Computed values

CdHgMg2Te4 (space group #156) by r²SCAN => unit cell dimension a 4.611 Å, cell length c 15.04 Å
stannous sulfide (space group #70) by r2SCAN+rVV10 => energy above hull (E_hull) 62 meV atom⁻¹, cohesive energy of the solid 3.73 eV/atom, crystallographic density Dx 5.07 g/cm³, formation energy per atom including spin-orbit coupling -0.449 eV/atom; vs experiment: SnS (Pnma): cohesive energy 682 kJ/mol (heats of formation), formation enthalpy -0.5182 eV/atom (298 K); SnS (herzenbergite, Pnma): density 5.197 g/cm³ (calculated from cell, X-ray)
La2Li2HfZrPt4 (space group C222) by r²SCAN => crystallographic density Dx 10.61 g/cm³, average nearest-neighbor distance ⟨dNN⟩ 2.774 Å, unit cell dimension a 5.813 Å, b-axis length 12.46 Å, cell length c 5.797 Å, mean distance between the lithium site and the 4 closest atoms 2.672 Å
PrC3O6H3 (space group #160) by HSE06 (remark: doubtful) => theoretical widest gap in the density of states around EF 5.085 eV
NbCoRuZn (space group F-43m), (110) surface, ending in NbCoRuZn over NbCoRuZn by r²SCAN => γ_surf 2.36 J/m^2
CuEr3GeS7 (space group #173) by HSE06 (remark: 4f levels left out) => theoretical VBM–CBM gap 2.76 eV
Y4GaCBi (space group Cmcm) by r²SCAN => mean Y Bader volume 17.6 Å³, mean Ga Bader volume 43.6 Å³, mean C Bader volume 18.3 Å³, mean Bi Bader volume 46.9 Å³
Ge13PRhSi17 (space group #6) by r²SCAN => mean Rh Bader volume 23.0 Å³, mean Ge Bader volume 22.7 Å³, mean Si Bader volume 19.5 Å³, mean P Bader volume 20.8 Å³
B6CrH16 (space group #2) by r2SCAN+rVV10 shifted to the HSE06 gap => long-wavelength refractive index 1.70, high-frequency dielectric constant 2.90, index of refraction at 589 nm 1.73, birefringence in the long-wavelength limit 0.074, birefringence at 589 nm 0.081, Abbe number 33
AlGe4La2Zn3 (space group #115) by r²SCAN (remark: doubtful) => density of states within about 0.4 eV of the Fermi energy 0.322 states/eV per atom
LiMnS4Sn (space group #74) by r2SCAN shifted to the HSE06 gap => theoretical absorption threshold measured from the band-gap energy 0.14 eV, direct absorption onset at α = 10 μm⁻¹ 1.40 eV, α_direct at λ = 589 nm 2.7 per μm, theoretical maximum power conversion efficiency of a 0.5 μm thick solar cell from direct absorption 27.5 %
thallium bismuth disulfide (space group #166), nitrogen dopant on a sulfur site, optimal growth conditions for forming the defect by r2SCAN+rVV10 with HSE06 band edges => E_f(q = +1, EF = E_VBM) 3.62 eV, E_f(q = 0, EF = E_VBM) 3.17 eV, E_f(q = -1, EF = E_VBM) 3.17 eV
Co8Fe (space group #139) by PBEsol+DMFT => largest lasting magnetic moment of any d shell in the paramagnetic regime 1.674 μB, largest instantaneous d-electron local moment 2.336 μB, m*/m_band 2.268
dititanium trioxide (space group #12), spin-orbit: if heavy by r²SCAN => logarithmic moment ω_log of the Eliashberg spectral function at the r2SCAN level, after any spin-orbit correction 29.5 meV, London magnetic penetration depth of the defect-free crystal (r2SCAN plus any SOC correction) 74 nm, clean-limit coherence length (r2SCAN, with any SOC correction) 261 nm, r2SCAN pairing gap variation over the Fermi surface, with spin-orbit correction if any 55 %, λ⟨ω²⟩ (r2SCAN, with any SOC correction) 669 meV²
GaNi15Sb4 (space group #123) by r²SCAN => Sb 5s orbital occupancy per atom 1.6, occupied Sb 5s band center relative to the Fermi level -11.13 eV, Sb 5p orbital occupancy per atom 3.5, occupied Sb 5p band center relative to the Fermi level -5.56 eV
MAX-phase CGaTa2, scandium dopant on a tantalum site, 1 of 16 replaced by HSE06 => density of states within about 0.4 eV of the Fermi energy 0.277 states/eV per atom
Mg6Sn7O20 (space group P-1) by r²SCAN => crystallographic density Dx 5.71 g/cm³, decomposition energy ΔEd (compound minus competing phases) 35 meV atom⁻¹, cohesive energy of the solid 4.97 eV/atom
La2OSe2 (space group #36) by r2SCAN+rVV10 => average Bader charge of La 1.94 e, average Bader charge of O -1.35 e, average Bader charge of Se -1.26 e
Cs3KSn2Zn2 (space group #6) by r²SCAN => second-order elastic constant C46 2.2 GPa
cubic PbSe(110)/orthorhombic MoO3(100) heterojunction by r2SCAN+rVV10 with HSE06 band edges => valence band discontinuity ΔEv (positive if higher in PbSe) 3.08 eV
GeHfS6Zr (space group #156) by rVV10 => theoretical smallest direct gap 1.023 eV
MoSi2V2 (space group #127) by rev-vdW-DF2 (remark: doubtful: it includes the strain energy of another functional's geometry) => ΔHf -0.40 eV/atom
CuW7 (space group #12), constrained to the W7Ag lattice by HSE06 => theoretical VBM–CBM gap 0.00 eV
n = 2 Ruddlesden–Popper O7Sr3Ti2 by r²SCAN => phonon free energy at 50 K 57 meV atom⁻¹, phonon free energy at 100 K 55 meV atom⁻¹, phonon free energy at 200 K 44 meV atom⁻¹, phonon free energy at 298 K 25 meV atom⁻¹, phonon free energy at 600 K -71 meV atom⁻¹, phonon free energy at 1000 K -256 meV atom⁻¹
BIn2O12P3 (space group #176) by r2SCANh => unit cell dimension a 8.196 Å, cell length c 7.782 Å; vs experiment: a = 8.17, c = 7.737 Å (293 K, diffraction)
C3H4AgN3 (space group Pna21) by r2SCAN+rVV10 => H 1s orbital occupancy per atom 0.7, band center ε_1s − E_VBM of occupied H states -5.85 eV
CsNaLaTaO5 (space group P4/nmm) by r2SCANh => magnetic moment 0.00 μB per atom
BaGa2MgPd2 (space group #164) by r²SCAN => mean Ba Bader volume 29.6 Å³, mean Mg Bader volume 5.9 Å³, mean Pd Bader volume 25.9 Å³, mean Ga Bader volume 22.0 Å³
Br4LiMgRb (space group #11) by HSE06 => theoretical direct band gap 5.15 eV, theoretical Eg (with SOC) 5.08 eV
Pt3Ba on amorphous Al2O3 by r²SCAN (remark: a learned potential made the glass) => metal work function after separation from the dielectric 2.00 eV, unrelaxed work of adhesion 1.23 J/m^2
Ba3O9Os2Sr (space group #164) by r2SCAN shifted to the HSE06 gap => theoretical absorption threshold measured from the band-gap energy 0.32 eV, direct absorption onset at α = 10 μm⁻¹ 2.87 eV, α_direct at λ = 589 nm 0.00 per μm, theoretical maximum power conversion efficiency of a 0.5 μm thick solar cell from direct absorption 7.3 %
C6H6N2O3 (space group #2) by r2SCAN+rVV10 => bulk elastic modulus 18 GPa